First-principles data

Q: What does HSE give for trigonal BeGa2ThN4 [P3121]?
A: The calculated VBM–CBM gap is 2.42 eV.

Q: What does r2SCAN+rVV10 give for Y2BiSb [R-3m]?
A: The calculated VBM–CBM gap is 0.00 eV.

Q: What does OFR2 give for cubic In7Te [Fm-3m]?
A: The calculated VBM–CBM gap is 0.00 eV.

Task: estimate the HSE result for monoclinic Ag2PO4 [P21/m].
Answer: calculated VBM–CBM gap 0.00 eV

Q: What does DFT-LDA give for hexagonal FeAl5 [P-62m] (alternating spin-up and spin-down (0001) planes)?
A: The calculated VBM–CBM gap is 0.00 eV.

Task: estimate the HSE result for monoclinic KPbMnCl5 [C2/c].
Answer: calculated VBM–CBM gap 4.76 eV

Task: estimate the HSE result for Li4Al2Ti5Nb4O25 [P1].
Answer: calculated VBM–CBM gap 3.99 eV

Q: What does rev-vdW-DF2 give for tetragonal Mg4Ru2CuAg [P4/mmm] (1/1 SL)?
A: The calculated VBM–CBM gap is 0.00 eV.

Q: What does HSE give for tetragonal RhPd3 [I4/mmm]?
A: The calculated VBM–CBM gap is 0.00 eV.

Q: What does r2SCANh give for orthorhombic PdPtHf15Ti7O48 [Cmm2]?
A: The calculated VBM–CBM gap is 2.35 eV.

Task: estimate the HSE result for rhombohedral Sn2Pb3Se2Te3 [R3m] (-2.4% [1-100] uniaxial strain).
Answer: calculated VBM–CBM gap 0.27 eV

Q: What does DFT-LDA give for trigonal In3Al3Sb2As4 [P3m1] (pressurized to 3 GPa)?
A: The calculated VBM–CBM gap is 0.23 eV.

Task: estimate the LAK result for orthorhombic In5PAs3Sb [Imm2].
Answer: calculated VBM–CBM gap 0.44 eV

Task: estimate the HSEsol result for cubic cesium tellurium iodide [Fm-3m].
Answer: calculated VBM–CBM gap 1.80 eV
When it is measured, the optical gap is 1.5 eV (powder, 300 K, UV-visible absorption onset).

Q: What does HSE give for monoclinic Y4NiSe2S [P2/m]?
A: The calculated VBM–CBM gap is 0.00 eV.

Q: What does r2SCAN+rVV10 give for Na2PuZr2Te6 [C2/m]?
A: The calculated VBM–CBM gap is 0.00 eV.

Q: What does HSE give for monoclinic Ba(IO3)2·H2O [C2/c]?
A: The calculated VBM–CBM gap is 5.21 eV.

Task: estimate the GW (G0W0@r2SCAN) result for tetragonal Ag2AlBS4 [I-4].
Answer: calculated VBM–CBM gap 3.38 eV

Task: estimate the HISS result for hexagonal Zr2Cu2GaAl [P-6m2].
Answer: calculated VBM–CBM gap 0.00 eV

Q: What does r²SCAN give for tetragonal Ca2ScNi3As4 [P-4m2]?
A: The calculated VBM–CBM gap is 0.00 eV.

Q: What does mBEEF give for rhombohedral Hf5GeN8 [R-3m]?
A: The calculated VBM–CBM gap is 1.12 eV.

Q: What does HSE give for tetragonal RbIF [I4/mmm]?
A: The calculated VBM–CBM gap is 2.56 eV.

Q: What does HSE give for a (100) film of SrMgAg (about 9 Å thick (on the ordered crystal's own axes))?
A: The calculated VBM–CBM gap is 0.00 eV.

Q: What does HSE give for trigonal CsCu3O2 [P-3m1]?
A: The calculated VBM–CBM gap is 2.79 eV.

Q: What does HSEsol give for Au2ZnGe [Fm-3m]?
A: The calculated VBM–CBM gap is 0.00 eV.

Q: What does G0W0 with spin-orbit coupling give for monoclinic Hg2Cd3O4(OH)Cl [C2/m]?
A: The calculated VBM–CBM gap is 2.69 eV.

Task: estimate the MS-PBEl result for YPt3P [P4mm] (-3% biaxial strain in the (001) plane).
Answer: calculated VBM–CBM gap 0.00 eV

Task: estimate the r2SCAN+U result for MnNbVO6 [P21/m].
Answer: calculated VBM–CBM gap 1.50 eV

Q: What does PBEsol0 give for hexagonal NaAgLiSb [P63mc] ((0001) biaxial strain, ε = +1%)?
A: The calculated VBM–CBM gap is 1.06 eV.

Task: estimate the HSE result for ThTiO4 [I41/amd].
Answer: calculated VBM–CBM gap 5.50 eV

Q: What does r2SCAN+rVV10 give for monoclinic CuPdTe3 [C2/m]?
A: The calculated VBM–CBM gap is 0.00 eV.

Task: estimate the HSE result for huntite-type gadolinium aluminum borate.
Answer: calculated VBM–CBM gap 7.22 eV
Measurements on it find an optical gap of 7.08 eV (UV transmission cut-off edge).